First-principles data

| Crystal | Space group | Case | Functional | Remark | Result | observed |
|---|---|---|---|---|---|---|
| W0.25Mo0.75Se2 | P63/mmc | random solid solution | DFT-HSE06 | - | band gap from the valence band maximum to the conduction band edge at K 1.59 eV | - |
| NbHf3N4 | R-3m | - | DFT-r2SCAN | - | √⟨v_F²⟩ 8.73 10⁵ m/s; ωp,a 8.22 eV; b-axis plasma energy ħω_p 8.22 eV; ωp (E ∥ c) 5.87 eV | - |
| AlInS3 | P61 | - | DFT-HSE06 | - | calculated lowest direct bandgap 3.57 eV | - |
| AgYBaSe3 | Cmcm | point defect Ba_Ag, growth conditions giving the lowest defect formation energy | r²SCAN+rVV10 with HSE06 band edges | - | formation energy for EF in the middle of the band gap 4.34 eV | - |
| Ti6C2ON3 | C2/m | - | DFT-r2SCAN | - | heat of formation -1.82 eV/atom | - |
| Ru3La2Si5 | Ibam | - | DFT-r2SCAN | - | heat of formation -0.81 eV/atom | - |
| K3Pm2SmO6 | C2/m | - | DFT-r2SCAN | - | hole effective mass along [010] 2.0 m_e; hole effective mass along [100] 2.0 m_e; mh* (⊥ ab plane) 7.4 m_e | - |
| FeRuMg2O6 | R3 | R3 site ordering, fraction of unlike pairs = 23% | DFT-r2SCAN | doubtful | net magnetization 0.50 μB/atom | - |
| PaOSI | R3m | - | r²SCAN+rVV10 | - | n-type DOS effective mass 22 m_e; 300 K effective density of conduction-band states NC 2.7e+21 cm^-3; spacing of the two lowest CBs 0.05 eV; effective hole mass 0.75 m_e; valence-band density-of-states effective mass 1.7 m_e; hole effective density of states (Nv) at 300 K 5.5e+19 cm^-3 | - |
| CoTi2 | I4/mmm | at a pressure of 8 GPa | OFR2 | - | D(E) averaged from about 0.2 eV below to about 0.2 eV above EF 0.775 states/eV per atom; ⟨vF⟩ 3.286 10⁵ m/s; degree of spin polarisation around EF 1.70 %; largest local spin magnetic moment μ_spin 0.649 μB | - |
| Nb2Ag2BaO7 | Imm2 | - | DFT-r2SCAN | - | n-type DOS effective mass 0.80 m_e; 300 K effective density of conduction-band states NC 1.8e+19 cm^-3; spacing of the two lowest CBs 0.35 eV; effective hole mass 2.6 m_e; valence-band density-of-states effective mass 2.9 m_e; hole effective density of states (Nv) at 300 K 1.2e+20 cm^-3 | - |
| V4SrCs2O12 | P4/mmm | positive charge carriers (holes) | HSE06 + spin-orbit coupling | - | thermopower at 600 K for a doping level of 1e+18 cm⁻³ 739 μV K⁻¹; thermopower at 600 K for a doping level of 1e+19 cm⁻³ 541 μV K⁻¹; thermopower at 600 K for a doping level of 1e+20 cm⁻³ 344 μV K⁻¹; thermopower at 600 K for a doping level of 1e+21 cm⁻³ 161 μV K⁻¹ | - |
| Ta3Be2B4 | C2/m | - | DFT-r2SCAN | - | abs. cross section per particle volume (small sphere in water, 400–700 nm) 13 μm²/μm³; abs. cross section per particle volume (small sphere in water, 700–1350 nm) 6.8 μm²/μm³ | - |
| MgNi2 | P63/mmc | - | DFT-r2SCAN | - | Vzz(Mg) -0.21 ×10²¹ V/m²; Mg quadrupolar asymmetry parameter ηQ 0.00; magnitude of e²qQ/h at the Mg site 1.02 MHz; highest zero-field quadrupole resonance frequency of the Mg nuclei 0.305 MHz | - |
| a-Sr0.6Hf0.4O1.4/GaN insulator-semiconductor interface | - | - | r²SCAN with hybrid band edges | a learned potential made the glass; this method failed a lab check: barrier for electrons | CBO (Sr0.6Hf0.4O1.4 relative to GaN) 1.727 eV | - |
| Ba2ScAlSe5 | Cmc21 | - | r²SCAN+rVV10 | - | E_hull 9 meV/atom; cohesive energy of the solid 4.83 eV/atom; calculated density 4.90 g/cm^3 | - |
| CrKRb2F6 | I4/m | - | r²SCAN+U | - | average on-site force constant of Rb 35 N/m; average on-site force constant of K 64 N/m; average on-site force constant of Cr 470 N/m; average on-site force constant of F 105 N/m | - |
| CoNi2TeO6 | R3 | - | r²SCAN+U | - | magnitude of the Ni spin magnetic moment with spin-orbit coupling 1.68 μB; magnitude of the Co spin magnetic moment with spin-orbit coupling 2.59 μB | - |
| C13H9IN2O2 | P-1 | - | r²SCAN+rVV10 shifted to the HSE06 gap | - | energy at which direct absorption first reaches 1 per micrometre 2.82 eV; calculated blueshift of the absorption onset from the bandgap 0.06 eV; energy at which direct absorption first reaches 10 per micrometre 3.57 eV; α at 589 nm (direct transitions only) 0.00 per μm; maximum theoretical PV efficiency for a 0.5-micrometer-thick absorber (direct absorption only) 6.5 % | - |
| Zn2TaTi3 | P-3m1 | - | rev-vdW-DF2 | doubtful: it includes the strain energy of another functional's geometry | heat of formation -0.08 eV/atom | - |
| Ag2BeSnSe4 | I-4 | Cr on Sn's site | r²SCAN+rVV10 with HSE06 band edges | - | free-to-bound emission linewidth at 300 K (hole capture in charge state -1) 0.26 eV | - |
| AlSnS2 | I4/mcm | - | DFT-r2SCAN | - | density of states at the Fermi level with spin-orbit coupling 0.31 per eV per atom | - |
| C8H10O4 | P-1 | - | r²SCAN+rVV10 | - | cell volume per atom 8.8 Å³/atom | volume 8.81 Å³/atom (100 K, diffraction) |
| NiCrO5P | C2/c | - | r²SCAN+U | - | K/G 1.81; longitudinal elastic wave velocity (vl) 8.46 km s⁻¹; transverse sound velocity 4.77 km s⁻¹; average acoustic velocity 5.31 km s⁻¹; T_Debye 718 K; κph,min 2.1 W m⁻¹ K⁻¹ | - |